DFT results

At the r2SCAN+rVV10 level, BaY2F8 in C2/m shows an atomic volume of 14 Å³/atom.
According to DFT-PBE, EuRh3B2 in P6/mmm has an atomic volume of 13 Å³/atom. Measurements on it find a volume of 13.16 Å³/atom (diffraction).
At the DFT-r2SCAN level, Ce3Fe2Al13 in P-4m2 shows an atomic volume of 19 Å³/atom.
At the r2SCAN+rVV10 level, CaPbSb2Br4 in P3m1 shows an atomic volume of 34 Å³/atom.
At the DFT-r2SCAN level, LaRu4Ir4Ga8 in I4/mmm shows an atomic volume of 15 Å³/atom.
According to DFT-r2SCAN, ScZrTc4 in F-43m has an atomic volume of 17 Å³/atom.
At the DFT-PBE level, HfMoSi in F-43m shows an atomic volume of 19 Å³/atom.
According to DFT-PBEsol, Y3Cu2Au in P-3m1 has an atomic volume of 21 Å³/atom.
According to DFT-r2SCAN, Pd2InSb in Fm-3m has an atomic volume of 18 Å³/atom.
At the GFN1-xTB (tight binding) level, SnGeSi4 in I-4m2 (+1.5% biaxial strain in the (001) plane) shows an atomic volume of 24 Å³/atom.
At the rev-vdW-DF2 level, CaGa2 in R-3m shows an atomic volume of 25 Å³/atom.
At the DFT-PBE level, LaRu3C in Pm-3m shows an atomic volume of 15 Å³/atom.
At the r2SCAN+U level, BaNiO2 in Cmcm shows an atomic volume of 16 Å³/atom. Experiment gives BaNiO2 (Cmcm) a volume of 15.66 Å³/atom (diffraction).
At the DFT-PBEsol level, D022 VAl3 (at 12 GPa) shows an atomic volume of 13 Å³/atom.
According to PET-MAD-S 1.6 (machine-learned potential), NaNCO in R3m has an atomic volume of 14 Å³/atom. In the lab, it shows a volume of 13.93 Å³/atom (diffraction).
At the DFT-r2SCAN level, LaAlSi in P-6m2 shows an atomic volume of 23 Å³/atom.
According to DFT-r2SCAN, LaLuMg2 in Fm-3m has an atomic volume of 29 Å³/atom.
At the DFT-r2SCAN level, Ba5PdTlPb in Fmmm shows an atomic volume of 41 Å³/atom.
At the r2SCAN+rVV10 level, MnCl2·H2O in Pnma shows an atomic volume of 15 Å³/atom. Experiment gives it a volume of 16.01 Å³/atom (298 K, diffraction).
According to r2SCAN+rVV10, LiPb2InSe4 in P2/m has an atomic volume of 25 Å³/atom.
According to DFT-r2SCAN, GdAg2Si2 in I4/mmm has an atomic volume of 19 Å³/atom.
At the r2SCAN+rVV10 level, InGaS3 in P3m1 shows an atomic volume of 22 Å³/atom.
At the DFT-r2SCAN level, V2Be3B in Cmcm shows an atomic volume of 9 Å³/atom.
At the DFT-r2SCAN level, HfHg in P4/mmm shows an atomic volume of 21 Å³/atom.
According to DFT-PBEsol, B2 TiRu in Pm-3m (at 4.5 GPa) has an atomic volume of 14 Å³/atom. In the lab, TiRu (Pm-3m) at ambient pressure shows a volume of 14.42 Å³/atom (diffraction).
At the DFT-PBE level, LaZn in Pm-3m (at 2 GPa) shows an atomic volume of 26 Å³/atom. Measurements on LaZn (Pm-3m) at ambient pressure find a volume of 26.37 Å³/atom (diffraction).
According to r2SCAN+rVV10, NaGa(CO3)(OH)2 in Imma has an atomic volume of 10 Å³/atom.
According to GFN1-xTB (tight binding), SiSn in P-6m2 (-1.6% biaxial strain in the (0001) plane) has an atomic volume of 27 Å³/atom.
According to DFT-r2SCAN, Mn3AgAu in P4/nmm has an atomic volume of 16 Å³/atom.
At the DFT-r2SCAN level, KInW2O8 in P-3m1 shows an atomic volume of 18 Å³/atom. Measurements on KInW2O8 (P-3c1) find a volume of 17.56 Å³/atom (diffraction).
At the DFT-HSE06 level, SrSn(PO4)2 in C2/c shows an atomic volume of 14 Å³/atom. In experiments on it, the volume is 13.23 Å³/atom (293 K, diffraction).
At the PET-MAD-S 1.6 (machine-learned potential) level, CdTe (at 8 GPa) shows an atomic volume of 30 Å³/atom. Measurements on CdTe (F-43m) at ambient pressure find a volume of 34.01 Å³/atom (diffraction).